Simulation summary

PET-MAD-S 1.6 (machine-learned potential) predicts that rhombohedral In₂GeS [R3̄m, rhombohedral] (on the lattice of In2SiS) has a wavenumber of the lowest-lying optical phonon at the Brillouin zone centre (negative if imaginary) of 84.17 cm^-1.

PET-OMat-S (machine-learned potential) gives trigonal Ru₇Al₂ [P3̄m1, trigonal] (on the lattice of Fe7Al2) a wavenumber of the lowest-lying optical phonon at the Brillouin zone centre (negative if imaginary) of 117.3 cm^-1.

PBEsol predicts that trigonal SrPbV₂O₈ [P3̄, trigonal] (on the lattice of SrGeV2O8) has a wavenumber of the lowest-lying optical phonon at the Brillouin zone centre (negative if imaginary) of -48.18 cm^-1, a ⟨ε_∞⟩ of 4.523, a mean long-wavelength refractive index of 2.127 and a birefringence n_∥ − n_⊥ relative to the optic axis of -0.023.

r2SCAN gives γ-Mg₂GeO₄ (+2% biaxial strain in the (001) plane, other dimensions held) a wavenumber of the lowest-lying optical phonon at the Brillouin zone centre (negative if imaginary) of 192.3 cm^-1, a ⟨ε_∞⟩ of 3.204, a mean long-wavelength refractive index of 1.790 and a birefringence n_∥ − n_⊥ relative to the optic axis of -0.010. Experiment gives unstrained Mg2GeO4 (Fd-3m) a refractive index of 1.769 (powder, at 589 nm, grain immersion in white light).

r2SCAN predicts that cubic BaWF₆ [Fm3̄m, cubic] (remark: doubtful) has a wavenumber of the lowest-lying optical phonon at the Brillouin zone centre (negative if imaginary) of 23.90 cm^-1.

PBEsol gives tetragonal ordered InP₀.₇₅Sb₀.₂₅ [I4̄2m, tetragonal] a wavenumber of the lowest-lying optical phonon at the Brillouin zone centre (negative if imaginary) of 53.29 cm^-1, an average κ_L at 300 K of 15.70 W m⁻¹ K⁻¹, a κ_L perpendicular to c at 300 K of 16.20 W m⁻¹ K⁻¹, a κ_L,c(300 K) of 14.71 W m⁻¹ K⁻¹ and a Tr(κ_L)/3 at 300 K with zero isotopic mass variance of 15.78 W m⁻¹ K⁻¹.

HSE06 predicts that φ-AgIn2 [I4/mcm] (-3% biaxial strain in the (001) plane) has a wavenumber of the lowest-lying optical phonon at the Brillouin zone centre (negative if imaginary) of 50.50 cm^-1.

PBEsol gives YGaN2 [P3m1] a wavenumber of the lowest-lying optical phonon at the Brillouin zone centre (negative if imaginary) of 119.4 cm^-1.

HSE06 gives PdAgZnTl [F-43m] a wavenumber of the lowest-lying optical phonon at the Brillouin zone centre (negative if imaginary) of 82.29 cm^-1.

PET-OMAD-S (machine-learned potential) gives orthorhombic Y₂RuSi [Amm2, orthorhombic] a wavenumber of the lowest-lying optical phonon at the Brillouin zone centre (negative if imaginary) of 108.7 cm^-1.

MACE-MPA-0 (machine-learned potential) predicts that trigonal Zr₃C₂N [P3̄m1, trigonal] has a wavenumber of the lowest-lying optical phonon at the Brillouin zone centre (negative if imaginary) of 127.9 cm^-1.

PET-OMat-S (machine-learned potential) gives L12 Pt₃Sn (+2% biaxial strain in the (001) plane, other dimensions held) a wavenumber of the lowest-lying optical phonon at the Brillouin zone centre (negative if imaginary) of 62.75 cm^-1.

r2SCAN gives A15 Ta₃Au (+1% uniaxial strain along [001], other dimensions held) a wavenumber of the lowest-lying optical phonon at the Brillouin zone centre (negative if imaginary) of 71.87 cm^-1.

r2SCAN predicts that tetragonal In₄BiSb₂Se [I4̄2m, tetragonal] has a wavenumber of the lowest-lying optical phonon at the Brillouin zone centre (negative if imaginary) of 33.87 cm^-1.

PBEsol predicts that trigonal ZrTa₂Rh₉ [P3̄m1, trigonal] (+1% uniaxial strain along [11-20]) has a wavenumber of the lowest-lying optical phonon at the Brillouin zone centre (negative if imaginary) of 98.44 cm^-1.

r2SCAN gives tetragonal AgIr₇ [P4/mmm, tetragonal] (-1% biaxial strain in the (110) plane) a wavenumber of the lowest-lying optical phonon at the Brillouin zone centre (negative if imaginary) of 51.41 cm^-1.

r2SCAN gives β-cristobalite-type GeO₂ [I4̄2d, tetragonal] (+2% biaxial strain in the (001) plane) a wavenumber of the lowest-lying optical phonon at the Brillouin zone centre (negative if imaginary) of 148.2 cm^-1, an average κ_L at 300 K of 10.91 W m⁻¹ K⁻¹, a κ_L perpendicular to c at 300 K of 12.67 W m⁻¹ K⁻¹, a κ_L,c(300 K) of 7.400 W m⁻¹ K⁻¹ and a Tr(κ_L)/3 at 300 K with zero isotopic mass variance of 11.05 W m⁻¹ K⁻¹. Measurements on GeO2 (P42/mnm) find a thermal conductivity of 52.9 W/(m K) (film, 1100 nm, along c, 300 K, time-domain thermoreflectance).

r2SCAN predicts that rhombohedral PdPbCl₆ [R3̄m, rhombohedral] has a wavenumber of the lowest-lying optical phonon at the Brillouin zone centre (negative if imaginary) of -45.10 cm^-1.

PET-OMAD-S (machine-learned potential) predicts that monoclinic Rb₂AuAgSe₂ [C2/m, monoclinic] has a wavenumber of the lowest-lying optical phonon at the Brillouin zone centre (negative if imaginary) of 11.34 cm^-1.

r2SCAN gives monoclinic CaAuO₂ [C2/m, monoclinic] (on the lattice of SrAuO2) a wavenumber of the lowest-lying optical phonon at the Brillouin zone centre (negative if imaginary) of 52.09 cm^-1.

MACE-MPA-0 (machine-learned potential) gives Hf2Zn3Ga [Pmm2] a wavenumber of the lowest-lying optical phonon at the Brillouin zone centre (negative if imaginary) of 88.42 cm^-1.

r2SCAN predicts that Ca3AlO [Pm-3m] (+0.5% uniaxial strain along [110]) has a wavenumber of the lowest-lying optical phonon at the Brillouin zone centre (negative if imaginary) of 148.7 cm^-1.

PBEsol gives orthorhombic Zr₃Ni [Cmcm, orthorhombic] a wavenumber of the lowest-lying optical phonon at the Brillouin zone centre (negative if imaginary) of 77.82 cm^-1.

r2SCAN+rVV10 gives rhombohedral graphite (C) [R-3m] (-2% uniaxial strain along [11-20]) a wavenumber of the lowest-lying optical phonon at the Brillouin zone centre (negative if imaginary) of 880.4 cm^-1.

PET-MAD-S 1.6 (machine-learned potential) predicts that AgAuAl2O4 [P-6m2] has a wavenumber of the lowest-lying optical phonon at the Brillouin zone centre (negative if imaginary) of 57.31 cm^-1, an average κ_L at 300 K of 36.96 W m⁻¹ K⁻¹, a κ_L perpendicular to c at 300 K of 42.62 W m⁻¹ K⁻¹, a κ_L,c(300 K) of 25.64 W m⁻¹ K⁻¹ and a Tr(κ_L)/3 at 300 K with zero isotopic mass variance of 37.23 W m⁻¹ K⁻¹.

r2SCAN gives tetragonal Hf₂RhCu₃ [P4mm, tetragonal] (at 4 GPa) a wavenumber of the lowest-lying optical phonon at the Brillouin zone centre (negative if imaginary) of 79.12 cm^-1.

PBEsol gives MgGeP2 [I-42d] a wavenumber of the lowest-lying optical phonon at the Brillouin zone centre (negative if imaginary) of 99.18 cm^-1.

PBEsol gives cubic Au₄In₇Sn [P4̄3m, cubic] a wavenumber of the lowest-lying optical phonon at the Brillouin zone centre (negative if imaginary) of 53.11 cm^-1.

PBEsol predicts that tetragonal BaHgAsH [P4/nmm, tetragonal] (-1.5% biaxial strain in the (001) plane) has a wavenumber of the lowest-lying optical phonon at the Brillouin zone centre (negative if imaginary) of 31.87 cm^-1.

PET-OMAD-S (machine-learned potential) predicts that tetragonal Au₇Al [I4/mmm, tetragonal] has a wavenumber of the lowest-lying optical phonon at the Brillouin zone centre (negative if imaginary) of 47.95 cm^-1.

PBEsol gives rhombohedral YAl₃O₆ [R3, rhombohedral] (+2.25% uniaxial strain along [0001], other dimensions held) a wavenumber of the lowest-lying optical phonon at the Brillouin zone centre (negative if imaginary) of 164.2 cm^-1, a ⟨ε_∞⟩ of 3.758, a mean long-wavelength refractive index of 1.939 and a birefringence n_∥ − n_⊥ relative to the optic axis of -0.030.

PBEsol predicts that K2ZrH6 [P-62m] has a wavenumber of the lowest-lying optical phonon at the Brillouin zone centre (negative if imaginary) of 82.96 cm^-1, a ⟨ε_∞⟩ of 3.933, a mean long-wavelength refractive index of 1.983 and a birefringence n_∥ − n_⊥ relative to the optic axis of 0.216.